Simulation summary

* NaPdPS4 (I4/mcm), electrons: HSE06 + SOC Seebeck coefficient at room temperature and a carrier concentration of 1e+18 cm⁻³ -540 μV/K, Seebeck coefficient at room temperature and a carrier concentration of 1e+19 cm⁻³ -344 μV/K, Seebeck coefficient at room temperature and a carrier concentration of 1e+20 cm⁻³ -165 μV/K, Seebeck coefficient at room temperature and a carrier concentration of 1e+21 cm⁻³ -44 μV/K
* KCd2InSe2S2 (Fmm2): r2SCAN average ε_∞ 5.411, long-wavelength refractive index n_∞ averaged over polarisation directions 2.326
* CuTa₂S₆ (C2/m): HSE06 theoretical energy band gap 0.31 eV
* AgBiO₂ (P2₁/m), CB electrons: r2SCAN + SOC (PF/τ)_max (300 K, abs(S) ≥ 100 μV/K) 2.9 ×10¹⁰ W/(m K² s), (PF/τ)_max (600 K, abs(S) ≥ 100 μV/K) 7.9 ×10¹⁰ W/(m K² s), (PF/τ)_max (900 K, abs(S) ≥ 100 μV/K) 20 ×10¹⁰ W/(m K² s)
* V₅IrPt₄ (P4/mmm): r2SCAN ρ × λ (worst axis) 18.9 ×10⁻¹⁶ Ω m²
* sulvanite-type Cu₃VTe₄, H interstitial (Hᵢ): r2SCAN+rVV10 with HSE06 band edges zero-phonon transition energy for hole capture by the q = 0 defect 0.56 eV, E_rel (h⁺ capture at q = 0) 0.46 eV
* La₂MgPt₄Sn₃ (P4̄m2): r2SCAN bare plasma frequency ω_pl 3.65 eV, root mean square (RMS) electron velocity on the Fermi surface 4.82 ×10⁵ m/s, ρ_0λ product 19.2 ×10⁻¹⁶ Ω m², minimum plasma energy ħω_p 2.33 eV, maximum plasma frequency 4.16 eV, product of resistivity and electron mean free path along the most favourable axis 15.0 ×10⁻¹⁶ Ω m²
* orthorhombic CaZrO₃ (Pnma), Ca-site vacancy (VCa): r2SCAN with HSE06 band edges (remark: further charges may be stable) ZPL of the conduction-band-to-defect transition (initial charge state +2) 4.19 eV, lattice reorganization energy λ (e⁻ capture, initial q = +2) 3.69 eV
* Na₆VI₈ (Fm3̄m): r2SCAN + SOC MAE per unit volume -0.0032 MJ/m³, E_MAE -0.010 meV per magnetic atom
* Sr2Zn3Al2 (C2/m): r2SCAN (remark: metallic, and in good metals electrons carry most of the heat) bulk modulus divided by modulus of rigidity 1.85, longitudinal wave velocity 4.25 km s⁻¹, shear-wave speed c_s 2.38 km s⁻¹, average elastic wave velocity v_m 2.65 km s⁻¹, Debye temperature T_D 278 K, κ_L,min 0.62 W m⁻¹ K⁻¹
* Y2(SO4)3 (R-3c), electrons: r2SCAN + SOC (remark: The electrons are so heavy that they may hop rather than move in bands, which the calculation assumes) Seebeck coefficient at 600 K and a carrier concentration of 1e+18 cm⁻³ -815 μV/K, Seebeck coefficient at 600 K and a carrier concentration of 1e+19 cm⁻³ -617 μV/K, Seebeck coefficient at 600 K and a carrier concentration of 1e+20 cm⁻³ -419 μV/K, Seebeck coefficient at 600 K and a carrier concentration of 1e+21 cm⁻³ -225 μV/K
* TiVN₂ (C2/c), double counting: following, kelvin: 600: PBEsol+DMFT at 600 K, paramagnetic PM-state E_gap (DMFT) 0.0 eV
* V₃Cu₂ (I4/mmm): PET-MAD-S 1.6 (machine-learned potential) enthalpy of formation 0.02 eV/atom
* Ru3Al2Si (Cmmm), +1.5% biaxial strain in the (100) plane: SCAN+rVV10 atomic volume 12.9 Å3/atom
* monoclinic Cu₂SnS₃: optB88-vdW atomic volume 20.6 Å3/atom [experiment: volume = 20.11 Å³/atom (diffraction)]
* USeCl (P1̄): r2SCAN+rVV10 theoretical E_gap with SO coupling 0.46 eV